r2SCAN meta-GGA gives Y2SiO5 (yttrium monosilicate) [Pnma, no. 62] an electronic dielectric constant of 3.53, an ionic part of the relative permittivity of 33.2, a refraction index of 1.88, a birefringence Δn of 0.029, a normal-incidence reflectance below the band gap of 0.093 and an α_e of 10.8 Å³ per formula unit. Experimentally, Y2SiO5 (C2/c) has an electronic permittivity of 3.11 (least principal value, infrared generalized ellipsometry). Experimentally, Y2SiO5 (monoclinic C, C2/c) has a refractive index of 1.8 (single crystal).
HSE06 hybrid DFT gives Bi2Pt2O7 [Fd-3m] an electronic dielectric constant of 7.33, a refraction index of 2.71, a birefringence Δn of 0.000, a normal-incidence reflectance below the band gap of 0.212 and an α_e of 22.9 Å³ per formula unit.
r²SCAN and r²SCAN+rVV10 predicts that RbAuS [Cmcm] has an electronic dielectric constant of 4.34, an ionic part of the relative permittivity of 3.07, a refraction index of 2.08, a birefringence Δn of 0.501, a normal-incidence reflectance below the band gap of 0.124 and an α_e of 10.9 Å³ per formula unit.
r2SCAN meta-GGA predicts that HgGa4P4Se [R3m] has an electronic dielectric constant of 9.78, an ionic part of the relative permittivity of 4.19, a refraction index of 3.13, a birefringence Δn of 0.110, a normal-incidence reflectance below the band gap of 0.266 and an α_e of 38.6 Å³ per formula unit.
HSE06 hybrid DFT predicts that CH10AlFN2O6P2 [Cmcm] has an electronic dielectric constant of 2.30, a refraction index of 1.52, a birefringence Δn of 0.029, a normal-incidence reflectance below the band gap of 0.042 and an α_e of 15.5 Å³ per formula unit.
HSE06 hybrid DFT gives the yttrium magnesium tin oxide Y2MgSnO6 [R3, no. 146] an electronic dielectric constant of 3.64, a refraction index of 1.91, a birefringence Δn of 0.046, a normal-incidence reflectance below the band gap of 0.097 and an α_e of 14.0 Å³ per formula unit.
r2SCAN meta-GGA gives Al2GeSe [I-42d, no. 122] an electronic dielectric constant of 9.23, an ionic part of the relative permittivity of 2.95, a refraction index of 3.04, a birefringence Δn of 0.057, a normal-incidence reflectance below the band gap of 0.255 and an α_e of 16.6 Å³ per formula unit.
HSE06 hybrid DFT gives the palladium fluoride PdF5 [C2/c, no. 15] an electronic dielectric constant of 4.50, a refraction index of 2.12, a birefringence Δn of 0.186, a normal-incidence reflectance below the band gap of 0.129 and an α_e of 9.34 Å³ per formula unit.
HSE06 hybrid DFT gives WSe6ICl6 [P-1] an electronic dielectric constant of 5.55, a refraction index of 2.36, a birefringence Δn of 0.412, a normal-incidence reflectance below the band gap of 0.163 and an α_e of 56.0 Å³ per formula unit.
HSE06 hybrid DFT predicts that the silver magnesium indium fluoride AgMgInF6 [P4_2nm, no. 102] has an electronic dielectric constant of 2.23, a refraction index of 1.49, a birefringence Δn of 0.028, a normal-incidence reflectance below the band gap of 0.039 and an α_e of 8.64 Å³ per formula unit.
r²SCAN+U and HSE06 gives Sr2Co(OH)6 [P2_1/c, no. 14] an electronic dielectric constant of 2.89, an ionic part of the relative permittivity of 8.84, a refraction index of 1.70, a birefringence Δn of 0.007, a normal-incidence reflectance below the band gap of 0.067 and an α_e of 13.2 Å³ per formula unit.
HSE06 hybrid DFT predicts that MgScInSe3 [Cmcm] has an electronic dielectric constant of 8.03, a refraction index of 2.83, a birefringence Δn of 0.046, a normal-incidence reflectance below the band gap of 0.229 and an α_e of 25.1 Å³ per formula unit.
HSE06 hybrid DFT predicts that the rubidium mercury tin telluride Rb2HgSnTe4 [I-42m, no. 121] has an electronic dielectric constant of 7.05, a refraction index of 2.65, a birefringence Δn of 0.532, a normal-incidence reflectance below the band gap of 0.205 and an α_e of 45.7 Å³ per formula unit.
HSE06 hybrid DFT predicts that ScAsS3 [Pnma, no. 62] has an electronic dielectric constant of 6.93, a refraction index of 2.63, a birefringence Δn of 0.398, a normal-incidence reflectance below the band gap of 0.202 and an α_e of 17.6 Å³ per formula unit.
HSE06 hybrid DFT predicts that FeSb3(PO4)6 [R3] has an electronic dielectric constant of 2.77, a refraction index of 1.66, a birefringence Δn of 0.013, a normal-incidence reflectance below the band gap of 0.062 and an α_e of 39.4 Å³ per formula unit.
HSE06 hybrid DFT gives brackebuschite (Pb2MnV2O8(OH)) an electronic dielectric constant of 4.68, a refraction index of 2.16, a birefringence Δn of 0.149, a normal-incidence reflectance below the band gap of 0.135 and an α_e of 25.6 Å³ per formula unit.
HSE06 hybrid DFT predicts that CuCrO2 [P63/mmc] has an electronic dielectric constant of 5.61, a refraction index of 2.37, a birefringence Δn of 0.272, a normal-incidence reflectance below the band gap of 0.165 and an α_e of 6.30 Å³ per formula unit.
HSE06 hybrid DFT gives MoSi2O6 [C2/c] an electronic dielectric constant of 3.33, a refraction index of 1.83, a birefringence Δn of 0.033, a normal-incidence reflectance below the band gap of 0.085 and an α_e of 11.5 Å³ per formula unit.
r2SCAN meta-GGA predicts that the barium yttrium palladium oxide BaY2PdO5 [P4/mbm, no. 127] has an electronic dielectric constant of 5.05, an ionic part of the relative permittivity of 18.3, a refraction index of 2.25, a birefringence Δn of 0.128, a normal-incidence reflectance below the band gap of 0.148 and an α_e of 17.1 Å³ per formula unit.
HSE06 hybrid DFT gives ZnGaAlSe4 [I-4] an electronic dielectric constant of 5.98, a refraction index of 2.44, a birefringence Δn of 0.015, a normal-incidence reflectance below the band gap of 0.176 and an α_e of 25.1 Å³ per formula unit.
HSE06 hybrid DFT predicts that CaLaPTe [R3m, no. 160] has an electronic dielectric constant of 8.01, a refraction index of 2.83, a birefringence Δn of 0.125, a normal-incidence reflectance below the band gap of 0.228 and an α_e of 19.9 Å³ per formula unit.
r²SCAN and r²SCAN+rVV10 gives the strontium bismuth sulfide SrBi4S7 [Cm, no. 8] an electronic dielectric constant of 9.86, a refraction index of 3.14, a birefringence Δn of 0.418, a normal-incidence reflectance below the band gap of 0.267, an α_e of 56.5 Å³ per formula unit and a maximum polar LO phonon wavenumber of 297 cm^-1.
HSE06 hybrid DFT predicts that the magnesium niobium fluoride MgNbF6 [C2/m, no. 12] has an electronic dielectric constant of 2.05, a refraction index of 1.43, a birefringence Δn of 0.010, a normal-incidence reflectance below the band gap of 0.032 and an α_e of 7.18 Å³ per formula unit.
HSE06 hybrid DFT gives SbSeS5 [P1, no. 1] an electronic dielectric constant of 5.31, a refraction index of 2.30, a birefringence Δn of 0.240, a normal-incidence reflectance below the band gap of 0.156 and an α_e of 27.9 Å³ per formula unit.